First-principles data

Cu6AlSn (space group Pmm2) was studied in DFT (r2SCAN), where its resistivity–mean free path product along the worst axis equals 9.34 ×10⁻¹⁶ Ω m².

Within r2SCAN+rVV10 with HSE06 band edges, rhombohedral Bi2Te2Se(0001) on top of hexagonal CdS(11-20), coincidence cell 3 is found to have a valence band lineup (film measured from the substrate) of 1.06 eV and a conduction band lineup (film measured from the substrate) of -0.837 eV.

Within r2SCAN+D3(BJ), a sheet of α-ZrI2 (space group P21/m) (4 layers) is found to have a cleavage energy of 0.28 J/m2.

Within r2SCAN+rVV10, hexagonal Pt2Si3(10-10) on top of monoclinic HfSe3(101) is found to have a shortest interatomic distance across the interface of 2.28 Å and an interface dipole Δ of -0.60 eV.

Within DFT (r2SCAN), Pr4SbTe3 (space group No. 139) is found to have an average volume per atom of 33.2 Å³ per atom.

cubic BaF2 (space group Fm-3m) was studied in RPBE, where its effective isotropic shear modulus μ equals 21.5 GPa, its isotropic Young's modulus equals 55.6 GPa, its ν (polycrystalline) equals 0.296, its stiffness matrix element C11 equals 78.5 GPa, its stiffness matrix element C12 equals 28.8 GPa and its stiffness matrix element C13 equals 28.8 GPa. When BaF2 (Fm-3m) is measured, the shear modulus is 25.5 GPa (298 K, ultrasonic pulse superposition), the Young's modulus is 65.8 GPa, the Poisson's ratio is 0.309 (298 K, adiabatic, Hill average of single-crystal elastic constants, ultrasonic), the C11 is 91.99 GPa (single crystal, 298 K) and the C12 is 41 GPa (frankdicksonite, single crystal, 298 K).

Within DFT (r2SCAN), LiSr3AuO6 (space group No. 167) is found to have a Pugh's ratio B/G of 1.84, a longitudinal sound velocity vL of 5.33 km s⁻¹, a shear sound velocity of 2.99 km s⁻¹, a Debye velocity of 3.33 km s⁻¹, a Debye temperature of 414 K and a κ_min of 1.1 W/mK.

ordered Cd0.4Zn0.6S0.6Se0.4 (space group No. 44) ((010) in-plane biaxial strain of +1%) was studied in DFT-LDA, where its average volume per atom equals 22.3 Å³ per atom.

Cu2MgO4 (space group No. 160) was studied in DFT (r2SCAN), where its rms thermal displacement of Cu atoms parallel to c at 298 K equals 0.071 Å, its rms thermal displacement of Cu atoms normal to the c axis at 298 K equals 0.066 Å, its rms thermal displacement of Mg atoms parallel to c at 298 K equals 0.073 Å, its rms thermal displacement of Mg atoms normal to the c axis at 298 K equals 0.075 Å, its rms thermal displacement of O atoms parallel to c at 298 K equals 0.078 Å and its rms thermal displacement of O atoms normal to the c axis at 298 K equals 0.078 Å.

Within r2SCAN+rVV10, C12H22Co5O14 (space group P-1) is found to have a spontaneous magnetization of 0.075 T.

Within DFT (r2SCAN), FeCuP6 (space group No. 12) is found to have a Vzz at the Fe nucleus of -2.70 ×10²¹ V/m², an EFG asymmetry parameter η at the Fe site of 0.51, a Vzz at the Cu nucleus of -1.34 ×10²¹ V/m², an EFG asymmetry parameter η at the Cu site of 0.33, a Cu quadrupolar coupling magnitude of 7.15 MHz and a highest NQR transition frequency for Cu of 3.64 MHz.

Sc2SnN (space group No. 166) was studied in DFT (r2SCAN), where its ε2 at 0.5 eV excluding the intraband (Drude) term equals 47, its ε2 at 0.75 eV excluding the intraband (Drude) term equals 34, its ε2 at 1 eV excluding the intraband (Drude) term equals 30, its ε2 at 1.25 eV excluding the intraband (Drude) term equals 23, its ε2 at 1.5 eV excluding the intraband (Drude) term equals 18 and its ε2 at 2 eV excluding the intraband (Drude) term equals 14.

Within DFT (r2SCAN), Ca2AgAu2Zn (space group No. 72) is found to have an average volume per atom of 22.3 Å³ per atom.

Within hybrid DFT (HSE06), CaCdZn2Se4 (space group No. 25) is found to have a computed E_gap of 2.22 eV.

Within hybrid DFT (HSE06), SrPt3P (space group P4mm) (remark: without LO-TO splitting) is found to have a top zone-centre optical mode of 408 cm^-1.

Within PBEsol on HSE06 bands+SOC, CB electrons in InSiTe3 (space group No. 162) is found to have a m*_cond ∥ a at room temperature of 0.41 m0 and a conductivity effective mass m*σ along c (T = 300 K) of 0.32 m0.